Calculated properties

* tetragonal NiNbGe2 (space group P4/nmm), antiferromagnetic order between adjacent (100) planes: PBEsol volume 14.6 Å³ per atom
* trigonal SrMn2F6 (space group P-31m): PBEsol volume 15.1 Å³ per atom
* trigonal InSiTe3 (space group P-31m), ε_biax = -0.5% in the (0001) plane: r2SCAN+D3(BJ) volume 31.1 Å³ per atom
* fergusonite yttrium orthoniobate (space group C2/c): r2SCAN volume 12.3 Å³ per atom [observed: volume = 12.36 Å³/atom (diffraction)]